{"formula": "tetragonal NbAl2Ir", "sg": "P4/mmm", "xc": "GGA-PBEsol", "elastic Debye temperature [K]": 383.0}
{"formula": "hcp Mg", "sg": "P63/mmc", "case": "+4.5% biaxial strain in the (10-10) plane", "xc": "EAM (force field)", "energy relative to the unstrained cell [meV/atom]": 18.76, "mean in-plane stress, positive in tension [GPa]": 2.580}
{"formula": "BN", "sg": "F-43m", "case": "-1% biaxial strain in the (111) plane", "xc": "WC", "hole mass (harmonic mean over directions) [m_e]": 0.530}
{"formula": "trigonal RbAg3S2", "sg": "P-3m1", "xc": "r²SCAN", "change of the mean refractive index with pressure [10⁻³ per GPa]": 111.78, "largest stress-optic coefficient [per TPa]": 95.97, "largest Brillouin figure n⁷p²/ρv [10⁻⁹ m² s/kg]": 1264.4}
{"formula": "cubic Ra2LaReO6", "sg": "Fm-3m", "xc": "HSE", "calculated least direct gap [eV]": 0.84, "density [g/cm³]": 8.91, "energy above competing phases [meV/atom]": -14}
{"formula": "monoclinic Bi7Ta3O18", "sg": "C2/m", "xc": "HSE06, on the structure from r2SCAN", "electronic permittivity in HSE06": 5.38}
{"formula": "trigonal Cd2AuNbF6", "sg": "P-31m", "xc": "r²SCAN", "least plasma energy over polarisations [eV]": 0.16, "share of sunlight that a flat surface absorbs [%]": 40, "plasmonic quality −ε1/ε2 at 633 nm": 5.30, "reflectance at 633 nm [%]": 65, "transmittance of daylight through a film 10 nm thick [%]": 92}
{"formula": "orthorhombic Ba3SrSn3Si", "sg": "Amm2", "xc": "r2SCAN with the coupling to phonons", "Sommerfeld coefficient γ in r2SCAN [mJ/(mol K²)]": 6.41}
{"formula": "rhombohedral Ni4MnO5", "sg": "R-3m", "case": "double counting: following, kelvin: 600", "xc": "PBEsol+DMFT at 600 K, paramagnetic", "paramagnet's gap by DMFT [eV]": 4.0, "paramagnet's largest lasting local moment along one axis by DMFT [μB]": 4.8, "largest instantaneous local moment along one axis by DMFT [μB]": 4.83}
{"formula": "cubic RuTi", "sg": "Pm-3m", "case": "fixed RuAl cell", "xc": "GGA-PBE", "calculated band gap [eV]": 0.00, "experiment": "unstrained RuTi (B2, Pm-3m): band gap = 0 eV (a metal, no gap)"}
{"formula": "ScFeCo", "sg": "Imma", "xc": "GGA-PBE", "density [g/cm³]": 6.29, "energy above competing phases [meV/atom]": -12, "cohesive energy [eV/atom]": 5.01, "states at Fermi level [per eV per atom]": 0.88}
{"formula": "hexagonal YRh3Ga2", "sg": "P6/mmm", "xc": "r²SCAN", "density [g/cm³]": 8.83, "cohesive energy [eV/atom]": 5.19, "states at Fermi level [per eV per atom]": 0.51}
{"formula": "rhombohedral CuCr3VS6", "sg": "R3", "xc": "r²SCAN", "density [g/cm³]": 4.31, "energy above competing phases [meV/atom]": 34, "cohesive energy [eV/atom]": 4.33}
{"formula": "cubic NaTe", "sg": "Im-3m", "xc": "GGA-PBE", "density [g/cm³]": 2.19, "energy above competing phases [meV/atom]": 213, "cohesive energy [eV/atom]": 2.26}
{"formula": "triclinic Tl9SbTe3S3", "sg": "P1", "xc": "HSE", "calculated least direct gap [eV]": 1.02, "calculated band gap with spin-orbit coupling [eV]": 0.68}
{"formula": "tetragonal CaPbTe2", "sg": "P4/mmm", "xc": "r2SCAN+rVV10", "calculated band gap [eV]": 1.28}
{"formula": "SbAs3S6", "sg": "Pc", "case": "gap: HSE06, wavelength: 589, thickness: 500", "xc": "r2SCAN+rVV10 with independent particles and HSE06's gap, where absorption reaches 1 per μm", "remark": "by direct transitions alone, 0.14 eV above the indirect gap", "photon energy at which absorption reaches 1 per μm [eV]": 2.70}
{"formula": "cubic AuAl2", "sg": "Fm-3m", "case": "fixed AuIn2 cell", "xc": "GGA-PBEsol", "density of states within about 0.2 eV of the Fermi level [states/eV per atom]": 0.379, "mean Fermi velocity [10⁵ m/s]": 9.847, "Drude plasma energy (mean over directions) [eV]": 6.753, "resistivity times mean free path, ρλ (mean over directions) [10⁻¹⁶ Ω m²]": 11.89}
{"formula": "ScInN2", "sg": "R3m", "case": "+1.6% biaxial strain in the (0001) plane", "xc": "GGA-PBEsol", "bulk modulus [GPa]": 129}
{"formula": "zinc-blende ZnS", "sg": "F-43m", "case": "+0.5% uniaxial strain parallel to [111]", "xc": "Stillinger-Weber (force field)", "volume [Å³/atom]": 19.8, "experiment": "unstrained ZnS (F-43m): volume = 19.84 Å³/atom (diffraction)"}
{"formula": "trigonal AgMnSbO6", "sg": "P312", "xc": "GGA-PBE", "density [g/cm³]": 5.87, "energy above competing phases [meV/atom]": 115, "cohesive energy [eV/atom]": 4.09, "states at Fermi level [per eV per atom]": 0.53}
{"formula": "cubic NaPdP", "sg": "P2_13", "xc": "r2SCAN, from the Fermi surface", "mean plasma frequency [eV]": 2.74}
{"formula": "rhombohedral InAlO3", "sg": "R3m", "case": "(0001) plane strained biaxially by -1.2%", "xc": "r²SCAN", "mean electron effective mass [m_e]": 0.30}
{"formula": "ferroelectric orthorhombic HfO2", "xc": "B3LYP", "calculated smallest direct gap [eV]": 6.695, "experiment": "HfO2 (phase not stated): smallest direct gap = 5.9 eV"}